Computed values

## Ba6AgIn2N [P21/c, monoclinic]
r²SCAN results
electrons per atom (filled shells, In 5p): 3.1
band centre from the Fermi level (filled shells, In 5p): -0.64 eV
electrons per atom (filled shells, N 2p): 4.8
band centre from the Fermi level (filled shells, N 2p): -1.91 eV

## Fe6Ga5(0 0 1) surface [C2/m, monoclinic], outermost layer 2 Ga, subsurface 2 Fe
r²SCAN results
work function: 4.19 eV

## Ga2Se3 [I41md], +1.2% biaxial strain in the (001) plane
PBEsol results
volume: 28.1 Å³ per atom
lab value: unstrained Ga2Se3 (Cc): volume = 24.56 Å³/atom (diffraction)

## HgCd3STe3 [R3m, rhombohedral]
PBEsol results
energy of formation: -0.34 eV per atom

## ErZn2 [Imma, orthorhombic]
r²SCAN results
electrons per atom (filled shells, Er 5d): 2.7
band centre from the Fermi level (filled shells, Er 5d): -2.02 eV
electrons per atom (filled shells, Zn 3d): 9.9
band centre from the Fermi level (filled shells, Zn 3d): -7.28 eV

## amorphous As2S3
r2SCAN+rVV10 results
remark: a learned potential made the glass
harmonic heat capacity (100 K): 0.283 J/(g K)
harmonic heat capacity (150 K): 0.364 J/(g K)
harmonic heat capacity (200 K): 0.412 J/(g K)
harmonic heat capacity (250 K): 0.441 J/(g K)
harmonic heat capacity (300 K): 0.459 J/(g K)
harmonic heat capacity (400 K): 0.478 J/(g K)

## C3H3AgN2O3S [P21/c]
r2SCAN+rVV10 results
nearest neighbours (Ag–O): 2.36 Å

## Cu2HgSiSe4 [I-42m, tetragonal]
LDA results
elastic constant C44: 36.62 GPa
Poisson's ratio (Hill average): 0.345
longitudinal speed of sound in a polycrystal: 4.159 km/s
transverse speed of sound in a polycrystal: 2.022 km/s
elastic Debye temperature: 243.7 K

## ferrosoferric oxide [I212121, orthorhombic]
r2SCAN+U results
energy of formation: -1.63 eV per atom
lab value: Fe3O4 (magnetite, Fd-3m): formation enthalpy = -1118.4 kJ/mol (298.15 K)

## americium(III) oxybromide, yttrium dopant on an americium site in a sheet, 12.5% Y
PBEsol+U results
net spin moment of the cell: 42 μB
largest spin moment on one atom: 5.317 μB

## CaAcAgTe3 [P21/m, monoclinic]
r2SCAN+rVV10 results
volume: 32.5 Å³ per atom

## Cm4SiS3 [I4/mmm, tetragonal]
r²SCAN results
states at the Fermi level per eV per atom of its element (Cm 6d): 0.45
states at the Fermi level per eV per atom of its element (Cm 5f): 0.18
states at the Fermi level per eV per atom of its element (Si 3p): 0.21
states at the Fermi level per eV per atom of its element (S 3p): 0.044

## As4Se3SBr4 [Cm]
LDA results
volume: 24.7 Å³ per atom

## W2Ga5 [P4/mbm, tetragonal]
r²SCAN results
nearest neighbours (Ga–Ga): 2.67 Å
nearest neighbours (W–Ga): 2.67 Å

## P2Se [P21/m, monoclinic], at 600 K
r2SCAN+rVV10 results
lattice thermal conductivity (a): 2.3 W/(m K)
lattice thermal conductivity (b): 9.4 W/(m K)
lattice thermal conductivity (c): 0.95 W/(m K)

## LaRh3C [Pm-3m, cubic]
r²SCAN results
permittivity at 633 nm (ε1): 12
permittivity at 633 nm (ε2): 23

## BiIrSe [P213], Sb on Se's site
r2SCAN with HSE06 band edges results
transition level above valence band (0/-1): 0.07 eV
transition level below conduction band (0/-1): 1.11 eV

## Mg2Pb3S3Se2 [R-3m, rhombohedral], -1% biaxial strain in the (10-10) plane
PBEsol results
energy relative to the unstrained cell: 1.515 meV/atom
mean in-plane stress, positive in tension: -1.042 GPa

## V2NiPd6 [Fmmm]
r²SCAN results
elastic constant (C11): 243 GPa
elastic constant (C12): 149 GPa
elastic constant (C13): 154 GPa
elastic constant (C22): 249 GPa
elastic constant (C23): 145 GPa
elastic constant (C33): 251 GPa

## HgAs2 [P-3m1]
r2SCAN+rVV10 results
hole mass (in the ab plane): 2.6 m_e
hole mass (along c): 0.092 m_e

## Hf3Zr2C2N3 [R3m, rhombohedral], tantalum dopant on a zirconium site (next to 6 N), 25% Ta
SOGGA results
density of states within about 0.4 eV of the Fermi level: 0.260 states/eV per atom

## B19 TiPd [Pmma]
HSEsol results
spin moment of Ti: 0.86 μB

## scheelite-type strontium molybdate(VI)
DD-r2SCANH with spin-orbit coupling results
excess of the least direct gap over the band gap by DD-r2SCANH: 0.00 eV

## Cu2CdGeTe2Se2 [Fmm2]
r2SCAN+rVV10 results
free path beyond which half of the heat is carried at 300 K by the Boltzmann equation in r2SCAN: 101.7 nm
share of the heat-carrying phonons' scattering that is by four-phonon collisions at 300 K by the Boltzmann equation in r2SCAN: 17.1 %

## C15 PuRu2
r²SCAN results
plasma frequency: 3.61 eV
rms Fermi velocity: 2.52 ×10⁵ m/s
resistivity times mean free path: 13.1 ×10⁻¹⁶ Ω m²
spin polarisation of current: -49 %

## CdIr2Se4 [Fd-3m, cubic]
r²SCAN results
energy of formation: -0.48 eV per atom

## W2NiP3 [C2/m, monoclinic]
r²SCAN results
plasma frequency: 2.80 eV
rms Fermi velocity: 3.38 ×10⁵ m/s
resistivity times mean free path: 22.5 ×10⁻¹⁶ Ω m²
lowest plasma frequency: 2.30 eV
highest plasma frequency: 3.38 eV
resistivity times mean free path along best axis: 16.3 ×10⁻¹⁶ Ω m²

## Sr2Zn2O2TeSe [P3m1]
HSE06 with spin–orbit coupling results
undoped Seebeck coefficient (a, 900 K): -182 μV/K
undoped Seebeck coefficient (c, 900 K): -1023 μV/K

## Ti6Co5 [Cmmm]
r²SCAN results
elastic constant (C11): 236 GPa
elastic constant (C12): 100 GPa
elastic constant (C13): 88.1 GPa
elastic constant (C22): 232 GPa
elastic constant (C23): 88.8 GPa
elastic constant (C33): 251 GPa

## Mg2CuGa4 [P4/mmm, tetragonal]
r²SCAN results
ratio of the second-greatest to the greatest of the three principal plasma energies: 1
share of sunlight that a flat surface absorbs: 19 %
transmittance of daylight through a film 10 nm thick: 18 %
plasmonic quality −ε1/ε2 at 300 nm: 1.45
reflectance at 300 nm: 70 %
contrast of the reflectance between polarisations at 300 nm: 9 points

## hexagonal-diamond Ge [P63/mmc]
TM results
density of states within about 0.4 eV of the Fermi level: 0.060 states/eV per atom

## ZrPdCu4 [F-43m, cubic]
r²SCAN results
elastic constant (C11): 267 GPa
elastic constant (C12): 120 GPa
elastic constant (C44): 66.3 GPa